MgAg6Al [No. 187]; DFT (r2SCAN) (remark: doubtful); density of states within about 0.4 eV of the Fermi level: 0.296 states/eV per atom
Heusler Co2FeSi, (001) plane strained biaxially by +2.25%, remaining dimensions unchanged; rSCAN; density of states within about 0.2 eV of the Fermi level: 0.167 states/eV per atom; mean Fermi velocity: 9.375 10⁵ m/s; spin polarisation near the Fermi level: 76.96 %; largest spin moment on one atom: 3.120 μB; vs experiment: unstrained Co2FeSi (L2_1 full Heusler, Fm-3m): ordered moment = 2.6 μB (for Fe, 300 K, XMCD at L2)
La2Al2SeS3 [No. 6]; PET-OMat-S (machine-learned potential); bulk modulus: 56 GPa
Zr4C3N [No. 221]; DFT (r2SCAN); unscreened plasma energy of free electrons: 4.69 eV; lowest plasmon: 15.81 eV; sunlight absorbed by an opaque piece: 55 %; daylight through a 10 nm film: 42 %; mean interband ε2 from 800 to 2500 nm: 14
Y2Au [No. 62]; DFT (r2SCAN); absorption of a small sphere in water (400 to 700 nm): 21 μm²/μm³; absorption of a small sphere in water (700 to 1350 nm): 5.8 μm²/μm³
Y2VIr4Ge3 [No. 115]; DFT (r2SCAN); nearest neighbours (Ir–Ge): 2.43 Å; nearest neighbours (V–Ir): 2.49 Å; nearest neighbours (Y–Ge): 3.13 Å
CoPd2Ge5Sb3 [P1]; DFT (PBEsol); volume: 19.5 Å³ per atom
Sc2AuCu [Fm-3m]; vdW-DF-cx; formation energy: -0.56 eV per atom
C24H16Mo3N4O9 [No. 5]; r²SCAN+rVV10; electron density of states mass: 11 m_e; effective density of conduction states at 300 K: 9.2e+20 per cm³; distance to the next conduction band: 0.02 eV; hole mass: 5.0 m_e; hole density of states mass: 5.6 m_e; effective density of valence states at 300 K: 3.4e+20 per cm³
tetragonal AlInAs2(001) [zincblende (100)]/cubic GeTe(100); r²SCAN+rVV10; work of separation: 0.778 J/m²; shortest distance across: 2.77 Å; interface dipole: -0.330 eV
ferroelectric LiTaO3, ε_[1-100] = -1%, uniaxial; hybrid DFT (HSE06); lattice constant a: 5.103 Å; lattice constant c: 13.82 Å; density: 7.497 g/cm³; mean distance to the nearest neighbour: 1.932 Å; shortest distance from Ta to its first shell of neighbours: 1.907 Å; longest distance from Ta to its first shell of neighbours: 2.069 Å; vs experiment: unstrained LiTaO3 (R3c): density = 7450 kg/m³ (single crystal, trigonal 3m); unstrained LiTaO3 (hexagonal, R3c): a = 5.15, c = 13.77 Å (single crystal)
Sc6Ge2AsTe3 [C2/m]; DFT (r2SCAN); resistivity times mean free path along worst axis: 42.9 ×10⁻¹⁶ Ω m²
c-Zr3N4 [No. 220]; r²SCAN with spin–orbit coupling (remark: The undoped crystal's own electrons and holes change the coefficient by 10 μV/K or more up to 10¹⁸ per cm³ at 900 K, and the second set's often at heavier doping and lower temperature too. Those values hang on the gap, and on giving electrons and holes the same relaxation time. r2SCAN usually makes a gap too narrow. HSE06 gives these bands a gap of 1.53 eV); undoped carriers of each sign (600 K): 5.3e+15 per cm³; undoped carriers of each sign (900 K): 2.5e+17 per cm³
Ti2Pt3Si4 [No. 64]; DFT (r2SCAN); states at Fermi level with spin-orbit coupling: 0.45 per eV per atom; cohesive energy with spin-orbit coupling: 5.52 eV/atom
Cr2Te2BrCl [No. 25], 300 K; r²SCAN+rVV10 (remark: metallic, and in good metals electrons carry most of the heat; the lattice part leaves out scattering by electrons, so may be too high); lattice thermal conductivity (a): 13 W/(m K); lattice thermal conductivity (b): 6.3 W/(m K); lattice thermal conductivity (c): 1.1 W/(m K)
MgGe3S2Se2 [No. 166]; DFT (PBEsol); lowest optical phonon at the zone centre (negative if imaginary): -31.45 cm⁻¹
Sr2ZnSbO6 [P21/c]; DFT (r2SCAN); states at Fermi level with spin-orbit coupling: 0.54 per eV per atom
TlFePaO5 [P-1]; hybrid DFT (HSE06); sizes of the largest moments within atomic spheres (Fe): 3.78 μB; sizes of the largest moments within atomic spheres (Tl): 0.17 μB; sizes of the largest moments within atomic spheres (O): 0.14 μB
CaIn2S4 [No. 66], antisite sulfur on the indium sublattice; r²SCAN with HSE06 band edges (remark: further charges may be stable); emission width at 300 K (electron capture at charge 0): 0.44 eV
Ca4Ir3 [No. 15]; DFT (r2SCAN); states at the Fermi level: 0.50 per eV per atom
MnFeAl2 [No. 47], (001) surface, terminated by a half layer of Mn over Al; DFT (r2SCAN); work function: 3.81 eV
C13H10BrN3 [No. 4]; r²SCAN+rVV10; electron mass (along a): 4.5 m_e; electron mass (along b): 32 m_e; electron mass (normal to the ab plane): 37 m_e
PdAg7 [No. 225]; DFT (r2SCAN); magnetic moment: 0.00 μB per atom
ScZr2NbO [P4/mmm]; DFT (r2SCAN); electrons per atom (filled shells, Sc 3d): 1.7; band centre from the Fermi level (filled shells, Sc 3d): -1.91 eV; electrons per atom (filled shells, Zr 4d): 3.0; band centre from the Fermi level (filled shells, Zr 4d): -1.68 eV; electrons per atom (filled shells, Nb 4d): 4.3; band centre from the Fermi level (filled shells, Nb 4d): -1.27 eV